{"compound": "monoclinic ScNbS4", "space_group": "C2/m", "method": "r²SCAN+rVV10", "energy of formation [eV per atom]": -1.5}
{"compound": "Ta2AlC MAX phase", "space_group": "P63/mmc", "method": "r2SCAN", "shear modulus [GPa]": 129, "Young's modulus [GPa]": 321, "Poisson ratio": 0.24, "density [g/cm³]": 11.7, "hydrostatic bulk modulus [GPa]": 208, "universal anisotropy index": 0.17, "measured": "shear modulus 121 GPa (211 MAX phase), Young's modulus 292 GPa (polycrystal, experiment), Poisson's ratio 0.2 (211 MAX phase), density 11.46 g/cm³, bulk modulus 251 GPa (by compression in a diamond-anvil cell)"}
{"compound": "Sc2Te3", "space_group": "Fddd", "method": "r²SCAN+rVV10", "energy above hull [meV/atom]": 0.0, "cohesive energy [eV/atom]": 4.63, "density [g/cm³]": 5.29, "formation energy with spin-orbit coupling [eV/atom]": -1.433, "measured": "Sc2Te3 (phase not stated): cohesive energy 4.38 eV per atom (heats of formation), density 5.29 g/cm³"}
{"compound": "monoclinic Pt2SnO6", "space_group": "C2/m", "method": "HSE06", "calculated layer band gap [eV]": 3.51}
{"compound": "YAgAl", "space_group": "P-6m2", "system": "(11-20) surface, 6.9 Å film", "method": "HSE06", "remark": "doubtful: the cells may differ in a second way, such as a distortion that only some of them made, so their differences needn't come from the stated change", "density of states within about 0.2 eV of the Fermi level [states/eV per atom]": 0.536}
{"compound": "orthorhombic Zn2InPN4", "space_group": "Pmn21", "method": "r2SCAN", "electron density of states mass [m_e]": 0.27, "effective density of conduction states at 300 K [per cm³]": 3.5e+18, "distance to the next conduction band [eV]": 1.74, "hole mass [m_e]": 1.2, "hole density of states mass [m_e]": 2.1, "effective density of valence states at 300 K [per cm³]": 7.6e+19}
{"compound": "rhombohedral YPtAuZn", "space_group": "R3m", "method": "r2SCAN", "resistivity times mean free path along worst axis [×10⁻¹⁶ Ω m²]": 19.1}
{"compound": "monoclinic GaAs3O9", "space_group": "Cc", "method": "r2SCAN", "refractive indices for light polarised (at θ = 18° from z and φ = 0° from x)": 1.755, "refractive indices for light polarised (along b)": 1.772, "refractive indices for light polarised (at θ = 72° from z and φ = 180° from x)": 1.777}
{"compound": "monoclinic RbCuIrCl6", "space_group": "C2", "method": "HSE06", "calculated band gap [eV]": 1.8}
{"compound": "Co7Au2", "space_group": "P-31m", "method": "PBEsol+DMFT", "largest lasting moment of a d shell in the paramagnet [μB]": 1.087, "largest instantaneous moment of a d shell [μB]": 1.681, "mass enhancement of the quasiparticles": 2.692}
{"compound": "Ho5Ga3", "space_group": "P63/mcm", "method": "r2SCAN", "remark": "4f levels left out", "calculated band gap [eV]": 0.0}
{"compound": "monoclinic Ag2CuPt2O6", "space_group": "C2/m", "method": "r²SCAN+U", "field gradient Vzz (Ag) [×10²¹ V/m²]": -18.1, "field gradient's asymmetry (Ag)": 0.00, "field gradient Vzz (Cu) [×10²¹ V/m²]": 23.8, "field gradient's asymmetry (Cu)": 0.12, "quadrupole coupling size (Cu) [MHz]": 126, "highest NQR line (Cu) [MHz]": 63.4}
{"compound": "tetragonal Zr4N3", "space_group": "I4/mmm", "method": "PET-MAD-S 1.6 (machine-learned potential)", "lowest optical phonon at the zone centre (negative if imaginary) [cm⁻¹]": 182.3}
{"compound": "SrEuGe2N4", "space_group": "I-4", "method": "r²SCAN + SOC", "spin magnetisation [T]": 0.72}
{"compound": "Rb3InBi2", "space_group": "Ibam", "method": "r²SCAN+rVV10", "electron mass (along a) [m_e]": 0.093, "electron mass (along c) [m_e]": 0.10, "electron mass (along b) [m_e]": 0.12}
{"compound": "hexagonal Sr2(NO3)(OH)3", "space_group": "P-62m", "system": "p-type carriers", "method": "HSE06 + SOC", "remark": "The holes are so heavy that they may hop rather than move in bands, which the calculation assumes", "highest power factor over relaxation time (300 K) [×10¹⁰ W/(m K² s)]": 16, "highest power factor over relaxation time (600 K) [×10¹⁰ W/(m K² s)]": 27, "highest power factor over relaxation time (900 K) [×10¹⁰ W/(m K² s)]": 33}
{"compound": "rhombohedral V2IrC", "space_group": "R3m", "method": "PBEsol", "lowest optical phonon at the zone centre (negative if imaginary) [cm⁻¹]": 117.3, "resistivity from phonons at 300 K (in the basal plane) [μΩ cm]": 17.76, "resistivity from phonons at 300 K (along c) [μΩ cm]": 34.03, "electron-phonon coupling constant λ": 0.311, "electrons' mean free path at 300 K [nm]": 6.840}
{"compound": "CsGdMgTe3", "space_group": "Cmcm", "method": "r²SCAN+rVV10 shifted to the HSE06 gap", "calculated onset above band gap [eV]": 0.26, "onset of direct absorption at 10 per μm [eV]": 2.90, "direct absorption at 589 nm [per μm]": 0.00, "efficiency of an ideal solar cell 0.5 μm thick by direct absorption [%]": 9.0}
{"compound": "1T-PtS2", "space_group": "P-3m1", "system": "Pt vacancy", "method": "r²SCAN+rVV10 with HSE06 band edges", "transition level above valence band (+2/0) [eV]": 0.07, "transition level below conduction band (+2/0) [eV]": 1.15, "transition level above valence band (0/-1) [eV]": 0.83, "transition level below conduction band (0/-1) [eV]": 0.39, "transition level above valence band (-1/-2) [eV]": 0.84, "transition level below conduction band (-1/-2) [eV]": 0.38}
{"compound": "rhombohedral InCuSe2", "space_group": "R-3m", "system": "on the lattice of YCuSe2", "method": "PET-MAD-S 1.6 (machine-learned potential)", "remark": "without LO-TO splitting", "top optical phonon [cm⁻¹]": 289, "measured": "unstrained InCuSe2 (I-42d): highest zone-centre phonon 212 cm⁻¹ (unpolarised far-infrared reflectivity)"}
{"compound": "hexagonal Nb4AuSiC2", "space_group": "P-6m2", "method": "r2SCAN", "unscreened plasma energy of free electrons [eV]": 3.28, "least unscreened plasma energy over polarisations [eV]": 2.72, "lowest plasmon [eV]": 19.21, "sunlight absorbed by an opaque piece [%]": 42, "daylight through a 10 nm film [%]": 23, "width of hyperbolic range [eV]": 0.00}
{"compound": "tetragonal CaLa4Te5", "space_group": "I4/mmm", "method": "PBEsol + SOC", "plasma energy (a) [eV]": 4.3, "plasma energy (c) [eV]": 3.0}
{"compound": "orthorhombic Li2TlCl3", "space_group": "Immm", "method": "HSE06", "lowest optical phonon at the zone centre (negative if imaginary) [cm⁻¹]": 26.20}
{"compound": "rhombohedral Ti8C5", "space_group": "R-3m", "system": "zinc atom occupying a titanium lattice site (3-fold site), 1 in 16", "method": "r2SCAN", "density of states within about 0.4 eV of the Fermi level [states/eV per atom]": 0.479}